Calculated properties

Within PBEsol, WVC2 (P-3m1) (remark: without LO-TO splitting) is found to have a highest zone-center phonon of 704 cm⁻¹.
Sm$_{2}$KSb$_{3}$Se$_{8}$ (Pnma) was studied in r2SCAN+rVV10 (remark: without LO-TO splitting), where its highest zone-center phonon equals 224 cm⁻¹.
Within PBEsol, TiBr2 (Fm-3m) (remark: without LO-TO splitting) is found to have a highest zone-center phonon of 161 cm⁻¹.
vacancy-ordered double perovskite Rb2PdBr6 (Fm-3m) was studied in PBEsol (remark: without LO-TO splitting), where its highest zone-center phonon equals 260 cm⁻¹.
Within r²SCAN, La$_{2}$SrO$_{4}$ (Pnma) (remark: without LO-TO splitting) is found to have a highest zone-center phonon of 559 cm⁻¹.
LiScMo2O8 (P-3m1) was studied in r²SCAN (remark: without LO-TO splitting), where its highest zone-center phonon equals 1000 cm⁻¹.
B$_{2}$NP (P3m1) was studied in LDA (remark: without LO-TO splitting), where its highest zone-center phonon equals 974 cm⁻¹.
Within PET-OMat-S (machine-learned potential), PdLi (P$\bar{6}$m2) (remark: without LO-TO splitting) is found to have a highest zone-center phonon of 380 cm⁻¹.
Within r2SCAN+D4, Sc3AsO6 (I213) (remark: without LO-TO splitting) is found to have a highest zone-center phonon of 684 cm⁻¹.
ZrSiC$_{2}$ (P6$_{3}$mc) was studied in PET-OMAD-S (machine-learned potential) (remark: without LO-TO splitting), where its highest zone-center phonon equals 781 cm⁻¹.
lithium tetrahydroborate (LiBH$_{4}$) (P6$_{3}$mc) was studied in r²SCAN (remark: without LO-TO splitting), where its highest zone-center phonon equals 2571 cm⁻¹.
ZnNaP (P2$_{1}$3) was studied in r2SCAN+rVV10 (remark: without LO-TO splitting), where its highest zone-center phonon equals 322 cm⁻¹.
Within PET-MAD-S 1.6 (machine-learned potential), SnCdS$_{2}$ (R3m) (remark: without LO-TO splitting) is found to have a highest zone-center phonon of 277 cm⁻¹.
rock-salt CaS (Fm-3m) was studied in PET-OMAD-S (machine-learned potential) (remark: without LO-TO splitting), where its highest zone-center phonon equals 229 cm⁻¹. As measured, it has a highest zone-centre phonon of 229 cm⁻¹ (single crystal, infrared reflection).
Hf$_{2}$CN (P4/mmm) was studied in PET-OMAD-S (machine-learned potential) (remark: without LO-TO splitting), where its highest zone-center phonon equals 564 cm⁻¹.
Within PBEsol, 4H hexagonal elemental silver (remark: without LO-TO splitting) is found to have a highest zone-center phonon of 176 cm⁻¹.
Within HSE06, Na2C2O4 (P-1) (remark: without LO-TO splitting) is found to have a highest zone-center phonon of 1689 cm⁻¹. Experiment gives Na2C2O4 (P21/c) a highest zone-centre phonon of 1643 cm⁻¹ (Raman microprobe).
Within PBEsol, GaBPSb (P3m1) ((0001) plane strained biaxially by +1%) (remark: without LO-TO splitting) is found to have a highest zone-center phonon of 662 cm⁻¹.
hcp yttrium (P6$_{3}$/mmc) was studied in PBEsol (remark: without LO-TO splitting), where its highest zone-center phonon equals 157 cm⁻¹.
GaScPAs (R3m) was studied in PET-OMAD-S (machine-learned potential) (remark: without LO-TO splitting), where its highest zone-center phonon equals 336 cm⁻¹.
Within HSE06, Na2LuScO4 (P2/m) (remark: without LO-TO splitting) is found to have a highest zone-center phonon of 561 cm⁻¹.
hexagonal close-packed zirconium (P = 4 GPa) was studied in PBEsol (remark: without LO-TO splitting), where its highest zone-center phonon equals 180 cm⁻¹.
rutile-type iridium dioxide (P = 6 GPa) was studied in PBEsol (remark: without LO-TO splitting), where its highest zone-center phonon equals 787 cm⁻¹. Experimentally, IrO2 (rutile, P42/mnm) at ambient pressure has a highest zone-centre phonon of 752 cm⁻¹ (Raman scattering).
Within PBEsol, PtRb$_{2}$Ge$_{2}$ (P$\bar{3}$m1) (remark: without LO-TO splitting) is found to have a highest zone-center phonon of 395 cm⁻¹.
B1 scandium monosulfide (P = 2.5 GPa) was studied in PET-OMAD-S (machine-learned potential) (remark: without LO-TO splitting), where its highest zone-center phonon equals 346 cm⁻¹.
ZnMgTe$_{2}$ (P$\bar{4}$m2) ((001) plane strained biaxially by -0.5%) was studied in PBEsol (remark: without LO-TO splitting), where its highest zone-center phonon equals 276 cm⁻¹.
Within PBEsol, GaCuAg (P3m1) (remark: without LO-TO splitting) is found to have a highest zone-center phonon of 209 cm⁻¹.
Nb$_{2}$TiN$_{3}$ (P$\bar{6}$m2) was studied in PET-OMAD-S (machine-learned potential) (remark: without LO-TO splitting), where its highest zone-center phonon equals 616 cm⁻¹.
Within PBEsol, calcite calcium carbonate (R$\bar{3}$c) ((0001) plane strained biaxially by -0.8%) (remark: without LO-TO splitting) is found to have a highest zone-center phonon of 1435 cm⁻¹. When CaCO3 (calcite, R-3c) is measured, the highest zone-centre phonon is 1440 cm⁻¹ (powder, film, micro-Raman).
VLaBa$_{2}$O$_{6}$ (Cmc2$_{1}$) was studied in r²SCAN (remark: without LO-TO splitting), where its highest zone-center phonon equals 839 cm⁻¹.
Within PET-OMAD-S (machine-learned potential), lanthanum scandate (LaScO$_{3}$) (P$\bar{6}$m2) (remark: without LO-TO splitting) is found to have a highest zone-center phonon of 648 cm⁻¹.
Within PET-OMAD-S (machine-learned potential), TiNbN2 (P-6m2) (remark: without LO-TO splitting) is found to have a highest zone-center phonon of 626 cm⁻¹.